DFT results

Within PBEsol+DMFT, TmCo2B2C [I4/mmm] is found to have a Sommerfeld coefficient of 13.404 mJ/(mol K²).
tetragonal NaPu4Cl10 [I4/m] was studied in r²SCAN+U, where its energy above the convex hull equals 0.0 meV/atom, its DOS(EF) equals 0.82 per eV per atom, its Sommerfeld constant without mass enhancement equals 28.8 mJ/(mol K²), its density equals 5.55 g/cc and its N(EF) with SOC equals 0.98 per eV per atom.
monoclinic Zr2Ti2C3 [C2/m] was studied in DFT (r2SCAN), where its energy above the convex hull equals 15 meV/atom, its E_coh per atom equals 7.15 eV atom⁻¹, its DOS(EF) equals 0.38 per eV per atom, its Sommerfeld constant without mass enhancement equals 6.23 mJ/(mol K²) and its density equals 5.56 g/cc.
RhCu [P4/nmm] was studied in PET-OMAD-S (machine-learned potential), where its lowest ω_opt(Γ) (< 0 if imaginary) equals 130.3 cm-1, its αV/3 (300 K) equals 9.294 10⁻⁶/K, its mode-averaged Grüneisen parameter at T = 300 K equals 1.894, its isobaric heat capacity at 300 K equals 47.64 J/(mol K) and its third-law entropy at 298.15 K equals 61.84 J/(mol K).
Experiment gives BaFe2O4 (Cmc21) a volume of 15.40 Å³/atom (diffraction) and a density of 4.806 g/cm³ (orthorhombic, X-ray density, XRD Rietveld refinement). orthorhombic BaFe2O4 [Cmc2_1] was studied in r²SCAN+U, where its volume V at T = 300 K equals 15.77 Å3/atom, its density at 300 K equals 4.71 g/cc, its bulk modulus K0 in the static approximation equals 72 GPa, its B(0 K) equals 70 GPa, its B(300 K) equals 69 GPa and its heat capacity at constant pressure (T = 300 K) equals 140.0 J/(mol K).
L12 Pt3Ni [Pm-3m] was studied in PBEsol+DMFT, where its Sommerfeld coefficient equals 26.136 mJ/(mol K²).
rhombohedral YMgPt4Ga2 [R-3m] was studied in DFT (r2SCAN), where its energy above the convex hull equals 91 meV/atom, its E_coh per atom equals 5.19 eV atom⁻¹, its DOS(EF) equals 0.42 per eV per atom, its Sommerfeld constant without mass enhancement equals 8.00 mJ/(mol K²), its density equals 12.61 g/cc and its heat of formation with spin-orbit effects included equals -0.871 eV atom⁻¹.
In the lab, Y5Si4 (phase not stated) shows a density of 4.51 g/cm³ (X-ray). Y5Si4 [P41212] was studied in DFT (r2SCAN), where its energy above the convex hull equals 11 meV/atom, its E_coh per atom equals 5.20 eV atom⁻¹, its DOS(EF) equals 0.79 per eV per atom, its Sommerfeld constant without mass enhancement equals 16.74 mJ/(mol K²) and its density equals 4.40 g/cc.